compound & symmetry & system & theory & remark & calculated band gap [eV] & observed \\
\hline
Rh3In2S2 & R-3m & - & DFT (LDA) & - & 0.00 & - \\
Sn$_3$TeSe$_8$ & R$\bar{3}$m, No. 166 & +1.5% shear strain between [11-20] and [0001] & HISS & doubtful & 0.40 & - \\
K$_3$NaSn$_3$Se$_8$ & P4/nbm, No. 125 & - & r²SCAN+rVV10, corrected for spin-orbit coupling & - & 1.76 & K3NaSn3Se8 (tetragonal): band gap = 2.2 eV \\
CdZn3Se4 & Amm2 & - & DFT-HSE06 & - & 2.03 & CdZn3Se4 (alloy, F-43m): band gap = 2.46 eV (film, 15 K, photoluminescence) \\
chalcopyrite silver aluminium telluride & - & - & HSE06+D3 & - & 2.31 & band gap = 2.27 eV (chalcopyrite, direct) \\
cubic Na3Sb & Fm-3m & +1% uniaxial strain along [001] & vdW-DF-cx & - & 0.49 & unstrained Na3Sb (α, P63/mmc): band gap = 1.1 eV \\
Be$_2$GeSiN$_4$ & I$\bar{4}$, No. 82 & - & DFT-HSE06 & - & 4.72 & - \\
In2AlSb3 & I-4m2 & - & DFT-HSE06 & - & 0.94 & - \\